Simulation summary

tetragonal Pt₆MnTa [P4/mmm, tetragonal] by r2SCAN → volume per atom 15.4 Å^3/atom
Sr2Co6Al3Ga [P-6m2] by SevenNet-0 (machine-learned potential) → volume per atom 16.0 Å^3/atom
cubic ordered Ta₀.₅Nb₀.₅V₂ [F4̄3m, cubic] by PBEsol → volume per atom 14.7 Å^3/atom
Cu2MnI4 [P-42m] by r2SCAN+U+rVV10 → volume per atom 31.4 Å^3/atom
monoclinic NbBiBa₂O₆ [C2/m, monoclinic] by r2SCAN+D3(BJ) → volume per atom 15.6 Å^3/atom
trigonal TiO₂ [P3₂21, trigonal] by PBEsol → volume per atom 19.7 Å^3/atom; vs experiment: TiO2 (P42/mnm): volume = 10.41 Å³/atom (diffraction)
orthorhombic H₂S [Pbcm, orthorhombic] by r2SCAN+rVV10 → volume per atom 14.0 Å^3/atom; vs experiment: H2S (P42): volume = 15.50 Å³/atom (diffraction)
tetragonal PdAu₂Cr [P4/mmm, tetragonal] by MACE-MPA-0 (machine-learned potential) → volume per atom 16.7 Å^3/atom
triclinic EuCr₂P₄O₁₄ [P1̄, triclinic] by r2SCAN+U → volume per atom 11.9 Å^3/atom
monoclinic C₇H₅AtO₂ [P2₁, monoclinic] by rVV10 → volume per atom 12.0 Å^3/atom
orthorhombic ordered Sr₀.₇₅Ca₀.₂₅S [Cmmm, orthorhombic] by r2SCAN → volume per atom 26.6 Å^3/atom
tetragonal Pd₉Ni₇ [I4/mmm, tetragonal] by r2SCAN → volume per atom 13.2 Å^3/atom